{"compound": "CuBa5C2O2", "space_group": "P2/m", "method": "r2SCAN", "remark": "the magnetic order is undecided", "largest local moment [μB]": 0.03, "saturation magnetic polarisation Js [T]": 0.04, "absolute value of the spin polarization at EF [%]": 8}
{"compound": "ZnMg7", "space_group": "P-6m2", "method": "PBEsol", "bulk resistivity at room temperature [μΩ-cm]": 7.6}
{"compound": "AmAgBaSe3", "space_group": "Cmcm", "method": "r2SCAN+rVV10", "occupied Am 5f band centre relative to EF [eV]": -0.76, "selenium 4p occupation number per atom": 4.8, "occupied Se 4p band centre relative to EF [eV]": -2.43}
{"compound": "calciotantite (Ta4CaO11)", "system": "r²SCAN-relaxed geometry", "method": "mTASK", "calculated minimum direct energy gap [eV]": 4.82, "observed": "band gap = 4.4 eV (powder)"}
{"compound": "In2MnHf6", "space_group": "P-62m", "method": "r2SCAN", "elastic constant C11 [GPa]": 170, "elastic constant C12 [GPa]": 73.2, "elastic constant C13 [GPa]": 74.8, "elastic constant C33 [GPa]": 160, "elastic constant C44 [GPa]": 72.5}
{"compound": "Sr6P3O", "space_group": "Cmc2_1", "method": "r2SCAN+rVV10", "first-neighbor distance r(Sr–O) [Å]": 2.35, "first-neighbor distance r(Sr–P) [Å]": 3.01}
{"compound": "RbCr3S3", "space_group": "P63/m", "system": "at 600 K", "method": "r2SCAN", "a-axis phonon thermal conductivity κph [W/m·K]": 0.37, "κL,b [W/m·K]": 0.37, "lattice thermal conductivity κl in the c direction [W/m·K]": 3.6}
{"compound": "CuAu(101) on a MgGa2O4(001) (spinel structure) substrate", "method": "r2SCAN+rVV10 with HSE06 band edges", "Schottky barrier Φn [eV]": 2.22}
{"compound": "In4Co5Fe", "space_group": "P4/mmm", "method": "r2SCAN", "abs. cross section per particle volume (small sphere in water, 400–700 nm) [μm²/μm³]": 15, "abs. cross section per particle volume (small sphere in water, 700–1350 nm) [μm²/μm³]": 5.9}
{"compound": "SnZnCu6", "space_group": "P-6m2", "method": "r2SCAN", "abs. cross section per particle volume (small sphere in water, 400–700 nm) [μm²/μm³]": 25, "abs. cross section per particle volume (small sphere in water, 700–1350 nm) [μm²/μm³]": 1.6}
{"compound": "Pb2CO3F2", "space_group": "Pbcn", "method": "r2SCAN", "electron effective mass along the a axis [m₀]": 0.71, "me* along b [m₀]": 0.87, "me*[001] [m₀]": 1.7}
{"compound": "CaLiN", "space_group": "Pnma", "method": "r2SCAN", "Fröhlich α (electrons)": 0.889, "electron polaron binding energy [meV]": 58, "polaronic electron mass [m₀]": 0.38, "dimensionless Fröhlich hole–phonon coupling constant": 2.69, "hole polaron binding energy [meV]": 181, "polaron-renormalized hole effective mass [m₀]": 5.0}
{"compound": "WYBa2O6", "space_group": "P4_2/m", "method": "r2SCAN+U", "saturation magnetic polarisation Js [T]": 0.078}
{"compound": "Sb2SSeTe", "space_group": "P2_1/m", "system": "(010)-plane biaxial strain: +3%, cell clamped out of plane", "method": "r2SCAN+D3(BJ)", "energy relative to the unstrained structure [meV per atom]": 5.276, "average in-plane stress (σxx + σyy)/2 (tensile > 0) [GPa]": 0.797}
{"compound": "NbRb2F2Br4", "space_group": "C2/m", "system": "(110) surface plane, film 5.9 angstroms in thickness", "method": "r2SCAN", "remark": "doubtful: a missing or small moment may come from starting with too little spin, or none", "mean density of states in a window of roughly ±0.2 eV centred on EF [states/eV per atom]": 0.582}
{"compound": "InZr2As", "space_group": "R3m", "method": "HSE06", "mean density of states in a window of roughly ±0.2 eV centred on EF [states/eV per atom]": 0.443, "average band velocity magnitude at EF [10⁵ m/s]": 4.334}